formula, symmetry, case, experiment, theory, remark, result
hexagonal BaAl2O4 (barium aluminate), P6_322, -, volume = 14.88 Å³/atom (diffraction), DFT-r2SCAN, -, volume 15 Å³/atom
trigonal BeSe (beryllium selenide), P-3m1, -, -, r2SCAN+rVV10 and r2SCAN, -, strongest infrared line 489 cm-1; strongest infrared line's intensity 657 km/mol; total infrared intensity 758 km/mol; highest polar longitudinal frequency 570 cm-1
tetragonal Na2O2Zn, I4/mmm, -, Na2O2Zn (phase not stated): formation enthalpy = -188 kcal/mol (298 K), DFT (LDA), -, formation energy -1.5 eV/atom
orthorhombic Br2Na5S4Sb, Amm2, -, -, r2SCAN+rVV10, -, mean electron effective mass 1.30 m_e
trigonal AlAs3In5P3, P3m1, -, -, DFT-PBEsol, -, elastic Debye temperature 281.3 K
tetragonal CrMnV4, P4/mmm, -, -, DFT-r2SCAN, -, site moments (Cr) 0.76 μB; site moments (Mn) -0.83 μB
monoclinic Se3Tl2Zr(001) slab, P2_1/m, -, -, DFT-r2SCAN, -, surface ionization energy 4.3 eV
tetragonal O8SiZr3, I-42m, "Nb on the Zr site, 4d site at (0, 0.5, 0.25)", -, r2SCAN with HSE06 band edges, -, zero phonon line (hole capture at charge 0) 3.89 eV; relaxation energy (hole capture at charge 0) 0.88 eV; mean phonon energy (hole capture at charge 0) 84 meV; lower bound on the Huang Rhys factor (hole capture at charge 0) 10.4; classical barrier to nonradiative capture (hole capture at charge 0) 2.58 eV; emission peak if radiative (hole capture at charge 0) 3.01 eV
Zr5PdSb3, P63/mcm, -, -, DFT-r2SCAN, -, elastic constant (C11) 220 GPa; elastic constant (C12) 94.0 GPa; elastic constant (C13) 64.1 GPa; elastic constant (C33) 240 GPa; elastic constant (C44) 50.4 GPa
tetragonal Cl5Fr2OW, I4mm, "under biaxial strain of +3% in the (001) plane, other dimensions fixed", -, SG4, "doubtful: the average over energy may be far from the value at the Fermi level itself, and can even change the other way", density of states within about 0.2 eV of the Fermi level 0.545 states/eV per atom
Ca4GeN4, P21/c, interstitial N, -, r2SCAN with HSE06 band edges, -, transition level above valence band (+2/+1) 0.44 eV; transition level below conduction band (+2/+1) 2.02 eV; transition level above valence band (+1/0) 1.28 eV; transition level below conduction band (+1/0) 1.17 eV; transition level above valence band (0/-1) 1.68 eV; transition level below conduction band (0/-1) 0.77 eV
cubic Mn8O, Fm-3m, -, -, DFT-r2SCAN, doubtful: the cell isn't fully relaxed, net magnetic moment 3.3 μB/atom
trigonal Br2CGdY, P3m1, -, -, r2SCAN+rVV10, -, field gradient Vzz (C) 0.174 ×10²¹ V/m²; field gradient's asymmetry (C) 0.00
orthorhombic BiO8SbSc2, Cmmm, -, -, DFT-r2SCAN, -, energy above hull 21 meV/atom; cohesive energy 5.31 eV/atom; density 6.15 g/cm³; formation energy with spin-orbit coupling -2.304 eV/atom
tetragonal BiSbSc2Ti2, I4mm, -, -, TM, -, volume 21 Å³/atom
monoclinic F10SrTe2, C2/c, -, -, r2SCAN+rVV10 shifted to the HSE06 gap, -, refractive index at long wavelengths 1.64; electronic permittivity 2.70; refractive index at 589 nm 1.66; birefringence at long wavelengths 0.083; birefringence at 589 nm 0.089; Abbe number 48
BaY2O4, Cmcm, -, -, DFT-r2SCAN, -, calculated band gap 3.4 eV
rhombohedral GeH7N3S2Zn, R3, -, -, DFT-HSE06, -, net magnetic moment 0.0 μB/atom
Mg2ZnO3, P-3m1, "interstitial H, in the growth that favours it most", -, r2SCAN with HSE06 band edges, -, formation energy with Fermi level in mid gap 1.59 eV
monoclinic Cs(UO2)2(C2O4)2(OH)·H2O, P2_1/m, -, -, r2SCAN+U shifted to the HSE06 gap, -, onset of direct absorption at 1 per μm 4.29 eV; calculated onset above band gap 0.02 eV; onset of direct absorption at 10 per μm 4.52 eV; direct absorption at 589 nm 0.00 per μm; efficiency of an ideal solar cell 0.5 μm thick by direct absorption 0.0 %
BaAuZnGe2, I4mm, -, -, MACE-MPA-0 (machine-learned potential), -, lowest optical phonon at the zone centre (negative if imaginary) 53.75 cm⁻¹
tetragonal Mg3TiZr12, P4/mmm, -, -, DFT-r2SCAN, -, states at the Fermi level 1.09 per eV per atom
SmAu2In, Fm-3m, "(100) surface, ending in half a plane of Au over SmIn", -, DFT-r2SCAN, -, work function 4.2 eV
Ge2As2Te5, Cm, -, -, HSE06 with spin-orbit coupling, -, band gap with spin-orbit coupling in HSE06 0.45 eV; spin splitting at the valence edge in HSE06 77 meV; spin splitting at the conduction edge in HSE06 61 meV; linear coefficient of the conduction edge's spin splitting in HSE06 0.82 eV Å; share of Rashba's pattern in the conduction edge's spins in HSE06 77 %; share of the conduction edge's spins on one axis in HSE06 91 %
monoclinic AlBiGa2O6, C2/c, -, -, DFT-r2SCAN, -, energy above hull 117 meV/atom; cohesive energy 4.96 eV/atom; density 5.79 g/cm³; formation energy with spin-orbit coupling -2.045 eV/atom
ZrTe2, R-3m, "+2.4% uniaxial strain along [11-20], other dimensions held", -, HSEsol+SOC, -, calculated band gap 0.0 eV
bismuthinite (bismuth sulfide), Pnma, -, band gap = 1.3 eV (orthorhombic), DFT-HSE06, -, calculated band gap 2.0 eV
Ba3FeRu2O9, P63/mmc, at 300 K, -, r2SCAN+U, -, frequency below which heat is carried in 100 nm grains (50%) 66 cm-1; frequency below which heat is carried in 100 nm grains (90%) 214 cm-1
CaH2(011) [Pnma] covered by SiTe2(01-11) [P-3m1], -, -, -, r2SCAN+rVV10, this method failed a lab check: work of separation, work of separation 0.42 J/m²
monoclinic gallium oxide, -, As interstitial, -, DFT-HSE06, further charges may be stable, relaxation energy (hole capture at charge 0) 1.28 eV; mean phonon energy (hole capture at charge 0) 55 meV; lower bound on the Huang Rhys factor (hole capture at charge 0) 23.3; classical barrier to nonradiative capture (hole capture at charge 0) 0.93 eV; emission peak if radiative (hole capture at charge 0) 2.19 eV
Re2P on a GaN(10-10) substrate, -, -, -, r2SCAN with HSE06 band edges, this method failed its lab check, electron barrier 0.53 eV; hole barrier 2.62 eV
trigonal Al8SrY3, P3m1, -, -, DFT-r2SCAN, "metallic, and in good metals electrons carry most of the heat", bulk over shear modulus 1.36; longitudinal sound speed 6.25 km/s; transverse sound speed 3.81 km/s; mean sound speed 4.21 km/s; Debye temperature 454 K; minimum lattice thermal conductivity 1.0 W/(m K)